Simulation summary

Q: What does r2SCAN meta-GGA give for rhombohedral SrBiO₃ (R3)?
A: The elastic constant C15 is 4.5 GPa.

Task: estimate the r2SCAN+SOC result for electrons in the conduction band of triclinic Ba₃SrSb₂O₉ (P1̄).
Answer: (PF/τ)_max (300 K) 2.7 ×10¹⁰ W/(m K² s), (PF/τ)_max (600 K) 7.5 ×10¹⁰ W/(m K² s) and (PF/τ)_max (900 K) 12 ×10¹⁰ W/(m K² s)

Task: estimate the HSE06 hybrid DFT result for orthorhombic Ni₂In₃Bi (Fmm2).
Answer: calculated electronic band gap 0.0 eV

Task: estimate the r2SCAN meta-GGA result for TmRhAl (Pnma).
Answer: real dielectric function ε1(633 nm) -2.5 and ε2 at 633 nm 15

Q: What does r2SCAN meta-GGA give for MgHf3N (Cmcm)?
A: The elastic constant C44 is 85.6 GPa, the elastic constant C55 is 74.9 GPa and the elastic constant C66 is 83.5 GPa.

Q: What does r2SCAN meta-GGA give for ZrGe2 (Cmcm)?
A: The closest Ge–Ge contact distance is 2.57 Å and the closest Zr–Ge contact distance is 2.78 Å.

Q: What does r2SCAN meta-GGA give for the (110) facet of orthorhombic CaSeO₄ (Cmce) (outermost layer O, subsurface O and CaSe)?
A: The occupied surface-state energy referenced to the valence band top is 0.26 eV and the direction-averaged surface stress (tensile positive) is 1.0 N/m.

Task: estimate the DFT (PBEsol) result for RhPdO₂ delafossite.
Answer: lowest optical phonon frequency at Γ (imaginary shown as negative) 145.2 cm^-1

Q: What does HSE06 hybrid DFT give for the tetragonal AgInS₂(110)/tetragonal AlInAs₂(112) [zincblende (110)] interface, fit 2 (remark: not checked against measurements)?
A: The valence band lineup (AgInS₂ measured from AlInAs₂) is -0.82 eV and the conduction band lineup (AgInS₂ measured from AlInAs₂) is -0.78 eV.

Task: estimate the r2SCAN meta-GGA result for monoclinic K₂LiInMo₃O₁₂ (P2₁).
Answer: volume per atom 17 Å³/atom
As measured, it has a volume of 16.45 Å³/atom (296 K, diffraction).

Task: estimate the r2SCAN meta-GGA result for monoclinic Sr₃UZr₂N₆ (C2/m).
Answer: net magnetization 0.0 μB/atom

Task: estimate the r2SCAN meta-GGA result for orthorhombic Sc₃Co₂Ge₇ (Cmmm).
Answer: ⟨ε2^inter⟩ (800–2500 nm) 31